Computed values

crystal & space group & system & functional & volume [Å³ per atom] & measured \\
\hline
Al$_{2}$W$_{3}$Ti$_{3}$C$_{4}$ & P3m1, trigonal & - & r2SCAN & 12.2 & - \\
Co$_{2}$MnTi & P4/mmm, tetragonal & - & r2SCAN & 12.5 & - \\
AuRuNb$_{2}$ & I4/mmm, tetragonal & - & r2SCAN & 16.3 & - \\
Hf2N2Se & P63/mmc & +1.6% biaxial strain in the (0001) plane & PET-OMat-S (machine-learned potential) & 15.4 & - \\
Ba$_{8}$Te$_{4}$Se$_{3}$S & R$\bar{3}$m, rhombohedral & - & r²SCAN+rVV10 & 39.0 & - \\
AlIrMn & P4/mmm, tetragonal & - & r2SCAN & 13.9 & - \\
InMnNaF$_{6}$ & P4$_{2}$nm, tetragonal & - & r²SCAN+U & 13.8 & - \\
calcium carbide-III & - & - & PBEsol & 15.7 & CaC2 (P-1): volume 16.32 Å³/atom (diffraction) \\
BiPt$_{2}$Ca$_{5}$ & I4/mcm, tetragonal & - & r2SCAN & 28.2 & - \\
TlInCd2F4Cl2 & I4mm & - & r²SCAN+rVV10 & 20.8 & - \\
Cu$_{6}$ScY$_{2}$ & P6/mmm, hexagonal & - & r2SCAN & 17.3 & - \\
Bi$_{2}$InAu$_{2}$Ag & P$\bar{4}$m2, tetragonal & - & PBEsol & 24.7 & - \\
SnY$_{5}$Te$_{4}$ & I4/m, tetragonal & - & r2SCAN & 29.6 & - \\
AlBrI$_{2}$ & P$\bar{1}$, triclinic & - & BEEF-vdW & 46.1 & - \\
CrMn$_{3}$P$_{6}$Te$_{2}$O$_{24}$ & P1, triclinic & - & r²SCAN+U & 12.9 & - \\
Ca8Pd3Ag2 & Cmmm & - & r2SCAN & 28.3 & - \\